[r2SCAN+SOC] LaScNi2Sn2 [No. 164], at 2 GPa: electronic density of states near the Fermi level (within about 0.2 eV) = 0.416 states/eV per atom
[r2SCAN] Pb2CrWO6 [No. 225], -0.8% uniaxial strain along [110]: electronic density of states near the Fermi level (within about 0.2 eV) = 0.221 states/eV per atom, degree of spin polarisation around E_F = -99.93 %, highest spin magnetic moment among all atomic sites = 2.577 μ_B, E_strained − E_unstrained = 0.555 meV/atom, uniaxial stress (+ tensile, − compressive) = -1.647 GPa
[r2SCAN+SOC] ReIr5 [Cmmm], +1.5% biaxial strain in the (001) plane: electronic density of states near the Fermi level (within about 0.2 eV) = 0.769 states/eV per atom, E_strained − E_unstrained = 13.04 meV/atom, average in-plane normal stress (+ tensile, − compressive) = 9.450 GPa
[PBEsol] beta-WB [Cmcm], +1% uniaxial strain along [001], other dimensions held: electronic density of states near the Fermi level (within about 0.2 eV) = 0.395 states/eV per atom, mean carrier speed at the Fermi energy = 6.664 10⁵ m/s, E_strained − E_unstrained = 1.801 meV/atom, uniaxial stress (+ tensile, − compressive) = 5.529 GPa
[r2SCAN] PtMn7 [No. 187]: electronic density of states near the Fermi level (within about 0.2 eV) = 1.173 states/eV per atom
[LDA] Nb3Ni2Si3Ge [No. 8]: electronic density of states near the Fermi level (within about 0.2 eV) = 0.517 states/eV per atom
[PBEsol] LaRhGe [C2/m], (001) surface, 5.2 Å film: electronic density of states near the Fermi level (within about 0.2 eV) = 0.848 states/eV per atom
[r2SCAN] Rh2Co2PtAl5 [No. 12]: electronic density of states near the Fermi level (within about 0.2 eV) = 0.349 states/eV per atom
[vdW-DF3-opt1] B1 YS: electronic density of states near the Fermi level (within about 0.2 eV) = 0.448 states/eV per atom, mean carrier speed at the Fermi energy = 8.844 10⁵ m/s, G_Hill = 46.63 GPa, E_Hill = 121.6 GPa, elastic stiffness c11 = 255.6 GPa, elastic stiffness c12 = 27.02 GPa [experiment: shear modulus 48.9 GPa (from the elastic constants, on a single crystal), Young's modulus 125.5 GPa (single crystal, isotropic average of ultrasonic single-crystal elastic constants), C11 250 GPa, C12 20 GPa]
[HSE06] Sr5Ca (101) [No. 123], 13.2 Å film: electronic density of states near the Fermi level (within about 0.2 eV) = 0.975 states/eV per atom
[GAM] ZrFeCo4 [No. 216], -1.2% biaxial strain in the (001) plane: electronic density of states near the Fermi level (within about 0.2 eV) = 1.075 states/eV per atom, degree of spin polarisation around E_F = -65.69 %, highest spin magnetic moment among all atomic sites = 2.937 μ_B
[OFR2] Li2PtAl [No. 216]: electronic density of states near the Fermi level (within about 0.2 eV) = 0.340 states/eV per atom, mean carrier speed at the Fermi energy = 8.624 10⁵ m/s
[optB88-vdW] TiTaMoRh [No. 216]: electronic density of states near the Fermi level (within about 0.2 eV) = 0.518 states/eV per atom, mean carrier speed at the Fermi energy = 3.444 10⁵ m/s
[LDA] HfIrPdIn [No. 216]: electronic density of states near the Fermi level (within about 0.2 eV) = 0.585 states/eV per atom, mean carrier speed at the Fermi energy = 4.749 10⁵ m/s
[WC] HfRh [No. 51]: electronic density of states near the Fermi level (within about 0.2 eV) = 0.797 states/eV per atom, mean carrier speed at the Fermi energy = 4.808 10⁵ m/s
[HSEsol] Co3Pt3Cu [No. 8] (remark: doubtful: the run may have ended in a false, metastable or unconverged electronic or spin state): electronic density of states near the Fermi level (within about 0.2 eV) = 0.315 states/eV per atom, degree of spin polarisation around E_F = -22.12 %, highest spin magnetic moment among all atomic sites = 2.272 μ_B
[HSE06] Ti4C2GeCd [No. 187]: electronic density of states near the Fermi level (within about 0.2 eV) = 0.298 states/eV per atom
[HSE06] CeAgSi2 (001) [No. 63], 8.3 Å film: electronic density of states near the Fermi level (within about 0.2 eV) = 0.338 states/eV per atom, degree of spin polarisation around E_F = -2.36 %, highest spin magnetic moment among all atomic sites = 0.985 μ_B
[r2SCAN+SOC] CaY2Cu [No. 123]: electronic density of states near the Fermi level (within about 0.2 eV) = 0.942 states/eV per atom, mean carrier speed at the Fermi energy = 2.916 10⁵ m/s
[optB88-vdW] HfZr2CoNi2Al3 [No. 38], +2% biaxial strain in the (001) plane, other dimensions held: electronic density of states near the Fermi level (within about 0.2 eV) = 0.734 states/eV per atom
[PBEsol+SOC] CsCl-type CoSi [Pm-3m], +1% uniaxial strain along [111]: electronic density of states near the Fermi level (within about 0.2 eV) = 0.901 states/eV per atom, highest spin magnetic moment among all atomic sites = 0.476 μ_B, magnitude of the largest atomic orbital magnetic moment = 0.011 μ_B
[optPBE-vdW] cubic SrFeO3, +2% biaxial strain in the (111) plane, other dimensions held: electronic density of states near the Fermi level (within about 0.2 eV) = 0.244 states/eV per atom, degree of spin polarisation around E_F = -28.90 %, highest spin magnetic moment among all atomic sites = 2.835 μ_B [experiment: unstrained SrFeO3 (cubic perovskite, Pm-3m): ordered moment 2.96 μB (single crystal, for Fe, 2 K, single-crystal neutron diffraction)]
[PBEsol] Cu3Au-type TiPt3, +1% uniaxial strain along [111]: electronic density of states near the Fermi level (within about 0.2 eV) = 0.425 states/eV per atom, mean carrier speed at the Fermi energy = 2.553 10⁵ m/s, E_strained − E_unstrained = 1.777 meV/atom, uniaxial stress (+ tensile, − compressive) = 3.807 GPa
[r2SCAN] NbMoIr6 [No. 187], +2.4% uniaxial strain along [1-100] (remark: doubtful: the average over energy may be far from the value at the Fermi level itself, and can even change the other way): electronic density of states near the Fermi level (within about 0.2 eV) = 0.471 states/eV per atom
[optB86b-vdW] Ru7Al [No. 225] (remark: doubtful): electronic density of states near the Fermi level (within about 0.2 eV) = 1.171 states/eV per atom
[r2SCAN] AuGeTe4 [No. 12], +2.4% biaxial strain in the (010) plane, other dimensions held: electronic density of states near the Fermi level (within about 0.2 eV) = 0.486 states/eV per atom, E_strained − E_unstrained = 7.260 meV/atom, average in-plane normal stress (+ tensile, − compressive) = 1.496 GPa
[AM05] CaAg2Ge2 [No. 139], +1.5% biaxial strain in the (001) plane: electronic density of states near the Fermi level (within about 0.2 eV) = 0.294 states/eV per atom
[HSE06] Pt4Au2Ag3 [No. 12] (remark: doubtful): electronic density of states near the Fermi level (within about 0.2 eV) = 0.324 states/eV per atom
[HISS] UV2 [No. 227], +3% uniaxial strain along [001]: electronic density of states near the Fermi level (within about 0.2 eV) = 1.208 states/eV per atom, E_strained − E_unstrained = 8.010 meV/atom, uniaxial stress (+ tensile, − compressive) = 5.233 GPa
[r2SCAN] HfCu2 (11-20) [No. 191], 12.7 Å film: electronic density of states near the Fermi level (within about 0.2 eV) = 0.613 states/eV per atom
[BEEF-vdW] Ba2N2I [C2/c]: electronic density of states near the Fermi level (within about 0.2 eV) = 0.481 states/eV per atom
[optB88-vdW] Sr2N [No. 166]: electronic density of states near the Fermi level (within about 0.2 eV) = 0.331 states/eV per atom, mean carrier speed at the Fermi energy = 4.575 10⁵ m/s